DFT results

Compound; Space group; Method; Log moment slope with log volume; Hydrostatic bulk modulus [GPa]; observed
orthorhombic ScCrCo2Sb2; Pmn21; DFT-r2SCAN; 2.21; 96.3; -
monoclinic Sr2CoGa6; C2/m; DFT-r2SCAN; 1.92; 41.9; -
trigonal Sr3Mn2WO9; P-3m1; r2SCAN+U; 0.29; 158; -
tetragonal V3WMn2; P4/mmm; DFT-r2SCAN; 2.20; 126; -
orthorhombic EuPtIn; Pnma; DFT-r2SCAN; 0.04; 79.9; -
tetragonal Rh3Pt5; I-4m2; DFT-r2SCAN; 11.1; 240; -
cubic Sc6Mg2O; Fm-3m; DFT-r2SCAN; 2.06; 65.3; -
monoclinic SnMoO2; P2/c; r2SCAN+U+rVV10; 0.38; 121; -
rhombohedral BaGdO2; R-3m; DFT-r2SCAN; 0.12; 104; -
monoclinic La8Sb3As3; C2; r2SCAN+rVV10; 13.0; 58.9; -
orthorhombic MnPd6Cu5; Cmmm; DFT-r2SCAN; 0.25; 167; -
orthorhombic Ti4AgBi; Cmmm; DFT-r2SCAN; 1.94; 103; -
tetragonal La2FePt3Ge4; P-4m2; DFT-r2SCAN; 0.66; 127; -
Hf2Co6B; Fm-3m; DFT-r2SCAN; 1.28; 222; -
monoclinic NiCoS4; P21/c; DFT-r2SCAN; 0.69; 103; -
tetragonal Sc3ZrBi2; P-4m2; DFT-r2SCAN; 2.68; 73.7; -
α-MnAs; P63/mmc; DFT-r2SCAN; 0.78; 68.2; bulk modulus = 28.8 GPa (single crystal, Reuss value from compliances measured by Dörfler and Bärner)
tetragonal Y5GaSi2; I4/mcm; DFT-r2SCAN; 1.16; 63.2; -
Nb5Cr4Al; P4/mmm; DFT-r2SCAN; 4.37; 179; -
hexagonal Ti3Cr2Ge3; P63/mcm; DFT-r2SCAN; 1.98; 116; -
cubic K2NiFe(CN)6; Fm-3m; DFT-r2SCAN; -0.24; 64.8; -
Zr3FeRh2; P4/mmm; DFT-r2SCAN; 2.42; 155; -
tetragonal TiFe2Ni9; P4/mmm; DFT-r2SCAN; 0.56; 211; -
BaNiTiS3; Cmcm; DFT-r2SCAN; 11.5; 76.2; -